{"formula": "tetragonal strontium disulfide", "sg": "I4/mcm", "xc": "GW (G0W0 from r²SCAN)", "calculated smallest valence-to-conduction band separation at the same k-point [eV]": 3.72, "Z(VBM)": 0.78, "renormalisation factor Z at the conduction-band minimum": 0.80, "calculated E_gap with SO coupling [eV]": 3.13, "calculated SOC-corrected minimum direct gap [eV]": 3.72, "expt.": "SrS2 (C2/c): band gap 2.47 eV (nanostructure, diffuse reflectance)"}
{"formula": "trigonal Cd3Hg2Se6Zn", "sg": "P3m1", "xc": "r²SCAN", "G_H [GPa]": 15.14, "VRH Young's modulus [GPa]": 41.42, "elastic stiffness coefficient c11 [GPa]": 71.38, "elastic stiffness coefficient c12 [GPa]": 43.36, "elastic stiffness coefficient c13 [GPa]": 38.04}
{"formula": "rhombohedral BiMg3Y4", "sg": "R-3m", "xc": "r²SCAN", "interband ε_2 at 0.5 eV": 13, "interband ε_2 at 0.75 eV": 30, "interband ε_2 at 1 eV": 40, "interband ε_2 at 1.25 eV": 32, "interband ε_2 at 1.5 eV": 30, "interband ε_2 at 2 eV": 16}
{"formula": "tetragonal InMg3Pt12", "sg": "P4/mmm", "xc": "r²SCAN", "reflectivity at 450 nm [%]": 66, "reflectivity at 550 nm [%]": 68, "reflectivity at 633 nm [%]": 63, "reflectivity at 650 nm [%]": 61}
{"formula": "hexagonal boron nitride", "case": "V_B–Mg_B complex", "xc": "HSE", "remark": "Mg_B–v_B(0) can rearrange into a lower defect; Mg_B–v_B(0) has rearranged away from the named sites; Mg_B–v_B(-1) has rearranged away from the named sites; Mg_B–v_B can rearrange into a lower defect", "ε(−/0) − E_v [eV]": 2.03, "E_c − ε(−/0) [eV]": 3.52}
{"formula": "tetragonal GeTiY", "sg": "P4/nmm", "case": "lattice parameters set to YZrGe values", "xc": "HSE", "lowest q = 0 optical phonon frequency ν_opt (minus sign if imaginary) [1/cm]": 103.0}
{"formula": "tetragonal SbTaW", "sg": "P4/nmm", "xc": "r²SCAN", "formation enthalpy [eV atom⁻¹]": 0.02}
{"formula": "monoclinic GaRh4V3", "sg": "P21", "xc": "r²SCAN", "formation enthalpy [eV atom⁻¹]": -0.50}